{"compound": "NiBi2", "space_group": "Pa-3", "system": "(110) surface, 9.2 Å film", "method": "DFT-HSE06", "density of states N(E) averaged over approximately EF ± 0.4 eV [states/eV per atom]": 0.430}
{"compound": "lead magnesium oxide PbMgO₃", "space_group": "R3c, rhombohedral", "method": "DFT-r2SCAN", "formation energy per atom [eV/atom]": -1.79}
{"compound": "Cs4CeY3S8", "space_group": "R-3m", "method": "r2SCAN+rVV10", "Bader volume averaged over Cs sites [Å³]": 35.5, "Bader volume averaged over Ce sites [Å³]": 20.3, "Bader volume averaged over Y sites [Å³]": 14.8, "Bader volume averaged over S sites [Å³]": 32.9}
{"compound": "C₁₀H₆Cl₂N₂S₂", "space_group": "P-1, triclinic", "method": "rVV10", "V/N [A^3/atom]": 12.3, "experiment": "volume 12.72 Å³/atom (153 K, diffraction)"}
{"compound": "trigonal Te(10-10) covered by hexagonal K₃Bi(10-10)", "method": "r2SCAN+rVV10 with HSE06 band edges", "ΔEv (K₃Bi relative to Te) [eV]": 0.35}
{"compound": "TaZnAl2", "space_group": "P4/mmm", "method": "BLYP", "formation energy per atom [eV/atom]": -0.14}
{"compound": "vanadium titanium oxide V₂Ti₂O₇", "space_group": "C2/m, monoclinic", "system": "(010) surface, 4.3 Å film", "method": "DFT-r2SCAN", "surface electron affinity χ [eV]": 3.84}
{"compound": "melt-quenched amorphous Te₀.₆₄Sb₀.₂₁Si₀.₁₅", "method": "r2SCAN+rVV10", "remark": "a learned potential made the glass; this method failed its lab check; its conductivities tend to be low", "Allen–Feldman thermal conductivity κAF at 300 K [W/(m K)]": 0.126, "thermal diffusivity D at T = 300 K [mm²/s]": 0.114}
{"compound": "Na₄Ru(NO₂)₆·H₂O", "space_group": "C2/c, monoclinic", "method": "DFT-r2SCAN", "V/N [A^3/atom]": 11.7, "experiment": "volume 11.95 Å³/atom (293 K, diffraction)"}
{"compound": "Ag3MnSc3S8", "space_group": "R-3m", "method": "DFT-r2SCAN", "dE_g/dP [meV/GPa]": -34.1, "computed derivative of the band gap with respect to ln V [eV]": 2.32, "computed slope of the minimum direct gap vs. ln(V/V0) [eV]": 1.43, "d ln M/d ln V": 0.31, "bulk modulus of elasticity [GPa]": 68.0}
{"compound": "sodium lithium zirconium selenide NaLi₃ZrSe₄", "space_group": "P-43m, cubic", "method": "PET-OMat-S+D3(BJ) (machine-learned potential)", "lowest q = 0 optical phonon frequency ν_opt (minus sign if imaginary) [1/cm]": 55.93}
{"compound": "(10-13)-oriented intermetallic TiIr₃Al₂ surface", "space_group": "P-3m1, trigonal", "method": "DFT-r2SCAN", "surface formation energy [J m⁻²]": 1.75}
{"compound": "MoTeO₆", "space_group": "R-3, rhombohedral", "system": "F substitutional on O (FO)", "method": "DFT-HSE06", "(1+/1-) charge transition level above the VBM [eV]": 2.62, "(1+/1-) charge transition level below the CBM [eV]": 0.25}
{"compound": "monoclinic double perovskite Sr₂CaMoO₆", "system": "electrons as charge carriers", "method": "r2SCAN + SOC", "S at carrier concentration 1e+18 cm⁻³ and T = 900 K [μV K⁻¹]": -766, "S at carrier concentration 1e+19 cm⁻³ and T = 900 K [μV K⁻¹]": -568, "S at carrier concentration 1e+20 cm⁻³ and T = 900 K [μV K⁻¹]": -371, "S at carrier concentration 1e+21 cm⁻³ and T = 900 K [μV K⁻¹]": -181}
{"compound": "intermetallic TaNi₆Cd", "space_group": "P4/mmm, tetragonal", "method": "DFT-PBEsol", "V/N [A^3/atom]": 12.1}
{"compound": "thallium calcium manganese bromide TlCaMnBr₅", "space_group": "C2/c, monoclinic", "method": "r2SCAN+U+rVV10 shifted to the HSE06 gap", "n(589 nm) at 21° from c": 1.88, "refractive index at 589 nm for light polarized at 43° to a": 1.92, "refractive index nb at 589 nm": 1.92}
{"compound": "intermetallic CdSc₂Ag", "space_group": "P4/mmm, tetragonal", "method": "DFT-r2SCAN", "formation energy per atom [eV/atom]": -0.31}
{"compound": "tetragonal InGaAs₂(112) [zincblende (110)] covered by cubic ZnSe(110)", "method": "r2SCAN+rVV10 with dielectric-dependent hybrid r2SCAN band edges", "remark": "not checked against measurements", "ΔEv (ZnSe relative to InGaAs₂) [eV]": -1.14, "ΔEc (ZnSe relative to InGaAs₂) [eV]": 1.02}
{"compound": "MnFeCoNi5", "space_group": "P4/mmm", "method": "PET-OMat-S (machine-learned potential)", "lowest q = 0 optical phonon frequency ν_opt (minus sign if imaginary) [1/cm]": 153.8}
{"compound": "copper tantalum fluoride CuTaF₆", "space_group": "P4₂/mcm, tetragonal", "method": "r2SCAN+rVV10", "V/N [A^3/atom]": 12.3}
{"compound": "intermetallic Y₃Co₂Al₇", "space_group": "R-3m, rhombohedral", "method": "DFT-r2SCAN", "distance between the nearest cobalt and aluminum atoms [Å]": 2.46, "nearest-neighbour spacing d(Al–Al) [Å]": 2.69, "distance between the nearest yttrium and cobalt atoms [Å]": 3.14, "distance between the nearest yttrium and aluminum atoms [Å]": 3.19}
{"compound": "Chevrel-phase Mo₃Te₄", "method": "DFT-r2SCAN", "Fermi-level density of states g(EF) in the presence of SOC [per eV per atom]": 0.30}
{"compound": "magnesium platinum oxide Mg₂Pt₃O₈", "space_group": "C2/m, monoclinic", "method": "DFT-r2SCAN", "46 component of the elastic stiffness tensor in Voigt notation [GPa]": -8.9}
{"compound": "VPdGa", "space_group": "P-62m", "method": "BEEF-vdW", "density of states N(E) averaged over approximately EF ± 0.2 eV [states/eV per atom]": 1.131, "spin polarization around the Fermi energy [%]": 24.12, "largest on-site spin moment [Bohr magnetons]": 0.485}
{"compound": "barium niobium oxide BaNb₄O₆", "space_group": "P4/mmm, tetragonal", "method": "DFT (LDA)", "density of states N(E) averaged over approximately EF ± 0.4 eV [states/eV per atom]": 0.275}
{"compound": "intermetallic LaTiTaIr₂", "space_group": "I-4m2, tetragonal", "method": "DFT-r2SCAN", "maximum ρλ over the transport axes [×10⁻¹⁶ Ω m²]": 26.5}
{"compound": "P63/mmc Lu(10-10) on Fm-3m LiF(100)", "method": "r2SCAN+rVV10", "remark": "this method failed a lab check: work of separation", "work per unit area to separate the interface into two free surfaces [J m⁻²]": 0.575}
{"compound": "InGaB₂As₄", "space_group": "Amm2, orthorhombic", "method": "PET-MAD-S 1.6 (machine-learned potential)", "lowest q = 0 optical phonon frequency ν_opt (minus sign if imaginary) [1/cm]": 59.02}
{"compound": "Zn₃AsBrCl₂", "space_group": "Pm, monoclinic", "method": "DFT-PBEsol", "bulk modulus [GPa]": 27}
{"compound": "bcc K(110) covered by orthorhombic PtSi(101), coincidence cell 2", "method": "r2SCAN+rVV10", "work per unit area to separate the interface into two free surfaces [J m⁻²]": 1.35, "minimum atom–atom distance between film and substrate [Å]": 3.06, "work function of PtSi minus that of K [eV]": 2.62}
{"compound": "ZrTe₂–ML MoTe₂ interface", "method": "r2SCAN+rVV10", "unrelaxed work of separation W_sep [J m⁻²]": 0.271, "monolayer–substrate separation [Å]": 3.728, "WF of the contact [eV]": 5.039, "change in vacuum level upon adsorption of the 2D material [eV]": -0.167}
{"compound": "intermetallic Ca₃PdAu₈", "space_group": "R3m, rhombohedral", "method": "DFT-r2SCAN", "V/N [A^3/atom]": 20.3}